Calculations on monoclinic Cr$_{3}$Na$_{2}$Te$_{2}$Se$_{4}$ (#12) with DFT (r2SCAN) yield a magnetic moment of 0.75 Bohr magnetons per atom.
Calculations on ilmenite-type CuVO3 (R-3) with hybrid DFT (HSE06) yield a magnetic moment of 0.00 Bohr magnetons per atom.
With DFT (r2SCAN), we obtain for orthorhombic Fe$_{2}$ScLu$_{2}$Si$_{3}$ (#63) a magnetic moment of 0.00 Bohr magnetons per atom.
With DFT (r2SCAN), we obtain for Cu2TiO5 (Cmcm) a magnetic moment of 0.00 Bohr magnetons per atom.
Calculations on LaFeIrGa2 (I-4m2) with vdW-DF-cx yield a magnetic moment of 0.44 Bohr magnetons per atom.
With DD-RSH-CAM, we obtain for tetragonal CuC$_{4}$N$_{6}$ (#136) a magnetic moment of 0.09 Bohr magnetons per atom.
With DFT (r2SCAN), we obtain for monoclinic RuMgLi$_{2}$O$_{4}$ (#10) a magnetic moment of 0.00 Bohr magnetons per atom.
With hybrid DFT (HSE06), we obtain for Heusler Fe$_{2}$MnSi (uniaxially strained by +0.75% along [001]) a magnetic moment of 2.17 Bohr magnetons per atom. In the lab, unstrained Fe2MnSi (Fm-3m) shows a saturation moment per atom of 0.4625 μB (2 K, spontaneous magnetization).
Calculations on σ-nickel pyrophosphate with r2SCAN+U yield a magnetic moment of 0.00 Bohr magnetons per atom.
With DFT-PBEsol, we obtain for tetragonal V$_{2}$ZrN$_{3}$ (#123) (constrained to the ZrTi$_{2}$N$_{3}$ lattice) a magnetic moment of 0.17 Bohr magnetons per atom.
Calculations on monoclinic Zn$_{3}$CoLa (#11) with DFT (r2SCAN) yield a magnetic moment of 0.31 Bohr magnetons per atom.
With r2SCAN+U+rVV10, we obtain for Tl2VHCl6 (P21/c) a magnetic moment of 0.20 Bohr magnetons per atom.
With DFT (r2SCAN), we obtain for orthorhombic Ga$_{2}$Sc$_{5}$Te$_{2}$ (#64) a magnetic moment of 0.33 Bohr magnetons per atom.
Calculations on rhombohedral ScNdTe$_{2}$ (#166) with DFT (r2SCAN) (remark: 4f moments left out) yield a magnetic moment of 0.00 Bohr magnetons per atom.
With PBEsol+SOC, we obtain for Pd4Ni (I4/mmm) a magnetic moment of 0.40 Bohr magnetons per atom.
Calculations on quadruple perovskite CaCu3Fe4O12 (Im-3) with r2SCAN+U yield a magnetic moment of 0.45 Bohr magnetons per atom.